Simulation summary

We ran DFT (PBEsol) on tetragonal Cs$_{2}$GeCl$_{5}$Br [I4mm] (uniaxial [110] strain of -0.8%) and found that its lowest zone-center optical phonon frequency (negative if imaginary) is 44.70 cm-1.
We ran DFT (r2SCAN) on rhombohedral Mg$_{2}$Cr$_{3}$VS$_{8}$ [R$\bar{3}$m] (at T = 600 K) and found that its median mean free path of heat-carrying phonons is 29 nm, its median speed of heat-carrying phonons is 3.6 km s⁻¹ and its τ$_{median}$ of heat-conducting phonons is 7.3 ps.
We ran r2SCAN+rVV10 on trigonal CsScSnCl$_{6}$ [P312] and found that its shortest Sc–Cl bond length is 2.50 Å, its shortest Sn–Cl bond length is 2.82 Å and its shortest Cs–Cl bond length is 3.43 Å.
When rhombohedral LuFe$_{2}$O$_{4}$ [R$\bar{3}$m] is calculated with DFT-LDA, the local spin moment on Fe is 3.15 Bohr magnetons.
When monoclinic C$_{14}$H$_{22}$ [P2$_{1}$/c] is calculated with r2SCAN+rVV10, the V/N is 8.0 Å³/atom. In experiments on it, the volume is 8.55 Å³/atom (173 K, diffraction).
When a hexagonal MoP(10$\bar{1}$0)/cubic Bi$_{4}$Si$_{3}$O$_{12}$(100) stack is calculated with r2SCAN+rVV10 (remark: this method failed a lab check: work of separation), the interface separation energy is 0.78 J/m².
We ran DFT (PBEsol) on tetragonal RhPt$_{4}$Al$_{5}$ [P4/mmm] and found that its density of states within about 0.2 eV of the Fermi energy is 0.399 states/eV per atom, its elastic constant C$_{11}$ is 201.1 GPa, its elastic constant C$_{12}$ is 215.2 GPa, its elastic constant C$_{13}$ is 196.5 GPa, its elastic constant C$_{33}$ is 210.1 GPa and its elastic constant C$_{44}$ is 92.02 GPa.
When monoclinic La$_{6}$As$_{3}$SeS$_{2}$ [C2/m] is calculated with r2SCAN+rVV10, the reflectance (λ = 450 nm) is 28 %, the reflectance (λ = 550 nm) is 26 %, the reflectance (λ = 633 nm) is 17 % and the reflectance (λ = 650 nm) is 15 %.
When monoclinic Co$_{4}$Ni$_{8}$Rh [C2/m] is calculated with DFT (r2SCAN), the magnetic moment is 1.11 Bohr magnetons per atom.
When orthorhombic LiMgGa [Pnma] is calculated with r2SCAN, from the optical spectrum, the Drude plasma frequency is 4.68 eV.
We ran DFT (r2SCAN) on orthorhombic MgFeIr [Imma] and found that its shear elastic modulus is 68 GPa and its Young's modulus E is 176 GPa.
We ran r2SCAN+rVV10 on triclinic C$_{8}$H$_{26}$Br$_{6}$O$_{4}$S$_{4}$Te [P$\bar{1}$] and found that its main component V$_{zz}$ of the EFG tensor at Te is -0.73 ×10²¹ V/m² and its Te-site field-gradient asymmetry parameter is 0.83.